Calculated properties

At the DFT-HSE06 level, a chemically disordered alloy of Ca₁.₃Ba₀.₇CuO₃ in Immm shows a calculated electronic band gap of 2.98 eV. When PtCs2I6 (Fm-3m) is measured, a = 11.361 Å (diffraction). According to DFT-HSE06, vacancy-ordered double perovskite PtCs₂I₆ has a unit cell dimension a of 11.70 angstrom, a theoretical density of 5.072 g/cm³ and an average nearest-neighbor distance of 3.003 angstrom. According to DFT-r2SCAN, Pt₃YAs in I4mm has an EFG V_zz (Y) of 3.78 ×10²¹ V/m², a η of the EFG at Y of 0.00, an EFG V_zz (As) of -4.91 ×10²¹ V/m², a η of the EFG at As of 0.00, an As quadrupolar coupling magnitude of 37.0 MHz and a highest NQR transition frequency for As of 18.5 MHz. According to DFT-r2SCAN, AuHf₂Si₂ in P4/mbm has an unscreened Drude plasma frequency ħω_p of 3.25 eV, a lowest unscreened intraband plasma energy over electric-field directions of 2.90 eV, a lowest plasmon energy of 16.77 eV, a solar absorptance α_s (opaque) of 49 %, a daylight transmission at 10 nm thickness of 22 % and a hyperbolic bandwidth of 0.00 eV. At the DFT-r2SCAN level, CaGe(PO4)2 in C2/c shows an effective mass of holes at 25° to the ab-plane normal of 1.4 mₑ, a hole effective mass along b of 1.8 mₑ and a valence-band hole effective mass at an angle of 25° to a of 7.6 mₑ. According to DFT-r2SCAN, Au₅SrSi₂ in Immm has a bulk resistivity times mean free path along the axis where the product is largest of 18.2 ×10⁻¹⁶ Ω m². According to DFT-r2SCAN, the (101) surface of CaCu2P2 in I4/mmm (ending in P over Cu) has a displacement of surface phosphorus atoms away from the middle of the slab of -0.05 angstrom. At the r²SCAN + spin-orbit coupling level, ReCa₂RbN₄ in Pmn2₁ shows a spin-orbit-induced spin splitting in the valence band of 0.00 meV and a conduction-band spin splitting of 5 meV. At the DFT-r2SCAN level, ZnK₂O₂ in Ibam shows a pressure coefficient of the band gap dE_g/dP of 90.5 meV/GPa, a calculated ∂E_g/∂(ln V) of -4.67 eV, a calculated direct-gap volume deformation potential a_V of -4.67 eV and a modulus of hydrostatic compression of 51.6 GPa. According to r²SCAN + spin-orbit coupling, In₂La₂BaS₇ in Pbam has a relaxation-time-normalized electrical conductivity of the undoped crystal at 900 K of 9.7e-05 ×10¹⁸ per Ω m s. At the DFT-r2SCAN level, SnNi₅Si in P4/mmm shows a nickel 3d density of states at the Fermi energy per eV per nickel atom of 0.17, a tin 5s density of states at the Fermi energy per eV per tin atom of 0.038, a tin 5p density of states at the Fermi energy per eV per tin atom of 0.15 and a silicon 3p density of states at the Fermi energy per eV per silicon atom of 0.096. According to strained cells' levels (r²SCAN, without spin-orbit coupling), Ga2AlTe3 in C2/m (temperature: 600, bands: hse06, carriers: holes, doping: 19) has a DP constant for holes of 2.0 eV.